DFT results

crystal, space group, case, functional, remark, result, experimental value
wurtzite MgO, -, -, GGA-PBEsol, doubtful, αV/3 (300 K) 4.056 ppm/°C, "MgO (Fm-3m): linear thermal expansion coefficient 10.5 10⁻⁶/K (300 K, handbook value)"
Na, "C2/m, no. 12", -, GGA-PBEsol, doubtful, αV/3 (300 K) 50.53 ppm/°C; Grüneisen γ(300 K) 1.080, "Na (Im-3m): linear thermal expansion coefficient 72 10⁻⁶/K (295 K), Grüneisen parameter 1.25 (298 K, from thermal expansion data)"
BiPtSe, "P213, no. 198", -, GGA-PBEsol, "doubtful: differences from other cells or methods may come from unequal k-meshes, smearings or other settings", αV/3 (300 K) 7.829 ppm/°C; Grüneisen γ(300 K) 1.389, -
CaCN2, "R-3m, no. 166", -, LDA, "doubtful: the k-mesh, or the interpolation on it, may be too coarse", αV/3 (300 K) 7.413 ppm/°C; linear thermal expansion coefficient perpendicular to the c axis at 300 K 11.34 ppm/°C; linear thermal expansion coefficient parallel to the c axis at 300 K -0.434 ppm/°C; Grüneisen γ(300 K) 0.843, -
hexagonal ZnTe, "P63mc, no. 186", at a pressure of 4.5 GPa, GGA-PBEsol, doubtful, αV/3 (300 K) 3.589 ppm/°C; linear thermal expansion coefficient perpendicular to the c axis at 300 K 3.564 ppm/°C, "ZnTe (F-43m) at ambient pressure: linear thermal expansion coefficient 8.3 10⁻⁶/K; ZnTe (zincblende, F-43m) at ambient pressure: linear thermal expansion coefficient 8 10⁻⁶/K"
Pb3SnTe4, "Pm-3m, no. 221", -, GGA-PBEsol, doubtful, αV/3 (300 K) 21.55 ppm/°C; Grüneisen γ(300 K) 2.409, -
orthorhombic CaCl2, "Pnnm, no. 58", -, GGA-PBEsol, doubtful, αV/3 (300 K) 25.03 ppm/°C, linear thermal expansion coefficient 22.3 10⁻⁶/K (300 to 463 K)
diamond cubic Si, Fd-3m, at 8 GPa, GGA-PBEsol, doubtful, αV/3 (300 K) -0.192 ppm/°C, "Si (diamond cubic, Fd-3m) at ambient pressure: linear thermal expansion coefficient 2.6 10⁻⁶/K (300 K)"
zinc-blende CdS, "F-43m, no. 216", at a pressure of 2 GPa, GGA-PBE, doubtful, αV/3 (300 K) 3.051 ppm/°C, "CdS (wurtzite, P63mc) at ambient pressure: linear thermal expansion coefficient 4 10⁻⁶/K"
Al2NP, "R3m, no. 160", -, GGA-PBEsol, "doubtful: differences from other cells or methods may come from unequal k-meshes, smearings or other settings", αV/3 (300 K) 5.103 ppm/°C; linear thermal expansion coefficient perpendicular to the c axis at 300 K 6.699 ppm/°C; linear thermal expansion coefficient parallel to the c axis at 300 K 1.911 ppm/°C; Grüneisen γ(300 K) 0.805, -
Sn3Si5, "P-43m, no. 215", -, GGA-PBEsol, doubtful, αV/3 (300 K) 3.975 ppm/°C, -
InAlCu2Te4, "I-4, no. 82", -, GGA-PBEsol, "doubtful: differences from other cells or methods may come from unequal k-meshes, smearings or other settings", αV/3 (300 K) 6.868 ppm/°C; Grüneisen γ(300 K) 0.796, -